First-principles data

crystal	space group	system	lab value	functional	result
Ga₂Ba₃O₆	I4/mmm	-	-	hybrid DFT (HSE06)	theoretical direct band gap 2.941 eV; reciprocal of the direction-averaged inverse hole effective mass 1.163 m_0
HfZrMo4O16	C2	-0.5% biaxial strain in the (001) plane	-	GW (G0W0 from r2SCAN)	theoretical direct band gap 4.678 eV; median energy of optical excitations 8.637 eV
ordered Cd₀.₆Zn₀.₄S(100) surface	C2	17.9 Å film	-	DFT (r2SCAN)	theoretical direct band gap 1.443 eV
berndtite (SnS₂)	P3̄m1	+1.6% uniaxial strain along [11-20]	unstrained SnS2 (CdI2 type, P-3m1): smallest direct gap = 2.88 eV (single crystal, forbidden direct transitions, optical absorption)	DD-RSH-CAM	theoretical direct band gap 2.927 eV
SiGeC2	P3m1	-	-	hybrid DFT (HSE06)	theoretical direct band gap 4.288 eV; reciprocal of the direction-averaged inverse hole effective mass 0.549 m_0
ZrAuCsF₆	C2	-	-	DFT-PBEsol	theoretical direct band gap 1.754 eV
Cs₂FrI₃Br₆	C2/m	on the lattice of FrCs2I3Cl6	-	r2SCAN+D4	theoretical direct band gap 2.067 eV
AlN	P4₂/mnm	-	AlN (F-43m): smallest direct gap = 5.93 eV (film, spectroscopic ellipsometry)	PBEsol+D3	theoretical direct band gap 3.881 eV
ordered LiBr₀.₂I₀.₈	I4/mmm	-	-	DFT (r2SCAN)	theoretical direct band gap 5.091 eV
Bi4O7	P-1	-2% biaxial strain in the (001) plane	unstrained Bi4O7 (P-1): band gap = 1.82 eV (powder, UV-vis diffuse reflectance)	GW (G0W0 from r2SCAN)	theoretical direct band gap 2.546 eV
Zn3V2O8	P-1	-	Zn3V2O8 (Cmce): band gap = 2.96 eV (powder, UV-vis absorption edge with integrating sphere)	evGW0@r2SCAN	theoretical direct band gap 5.620 eV
Al₂GaPSb₂(010) surface	Cm	6.3 Å film	-	HSEsol	theoretical direct band gap 0.925 eV
Rb₄H₂ClBr	P2/m	at 6 GPa	-	mBEEF	theoretical direct band gap 4.586 eV
ZnAu₂At₄(101) surface	I4̄2m	5.7 Å film	-	HSEsol	theoretical direct band gap 3.093 eV
TlAt	Fm-3m	-	-	DD-r2SCANH	theoretical direct band gap 2.692 eV
NiAs-type MgTe	P63/mmc	-	MgTe (zincblende, F-43m): band gap = 3.4 eV (direct, low temperature)	LC-ωPBE	theoretical direct band gap 7.324 eV
HgCd₅Se₃Te₃	P3m1	-	-	Hartree-Fock	theoretical direct band gap 6.333 eV
zinc-blende MgSe	F-43m	-2.25% biaxial strain in the (110) plane	unstrained MgSe (zinc blende, F-43m): band gap = 4.05 eV (300 K)	WC	theoretical direct band gap 2.437 eV
BiBaNa	P4/nmm	-	-	hybrid DFT (HSE06)	theoretical direct band gap 0.993 eV
Sn₂Pb₂SeTe₃	C2/m	-	-	BEEF-vdW	theoretical direct band gap 0.349 eV
In2Ga2PAs3	R3m	-	-	hybrid DFT (HSE06)	theoretical direct band gap 0.531 eV
Ga₃AlP₂Sb₂	C2	-2% biaxial strain in the (100) plane	-	DFT (LDA)	theoretical direct band gap 1.059 eV
Zn3SSe2	I-4m2	+2.4% biaxial strain in the (001) plane	-	B3LYP	theoretical direct band gap 2.725 eV
GeI₃	R3̄	at 2 GPa	-	PBE0	theoretical direct band gap 3.442 eV
YInS3	Cmc21	-	-	DFT (r2SCAN)	theoretical direct band gap 2.291 eV
ordered Ga₀.₇₅Al₀.₂₅As	P3m1	-	Ga0.75Al0.25As (alloy, F-43m): band gap = 1.81 eV (film, 300 K, direct, reflectivity)	r2SCAN0	theoretical direct band gap 2.397 eV
CdFr₂H₄	I4/mmm	on the lattice of Fr2MgH4	-	hybrid DFT (HSE06)	theoretical direct band gap 2.750 eV
Zn₂SiO₄-II	-	at 2.5 GPa	Zn2SiO4 (willemite, R-3) at ambient pressure: band gap = 5.4 eV	EV93	theoretical direct band gap 3.437 eV
Zn₂Si₂PAs₃	C2	+2% biaxial strain in the (001) plane	-	DFT (r2SCAN)	theoretical direct band gap 1.452 eV
Sn₂Na₂O₅	C2/m	-	-	DFT (r2SCAN)	theoretical direct band gap 1.810 eV
HfSeTe	F-43m	(001) surface, 10.9 Å film	-	hybrid DFT (HSE06)	theoretical direct band gap 0.597 eV
HfSn3S3Se5	P3m1	-	-	SCAN	theoretical direct band gap 1.129 eV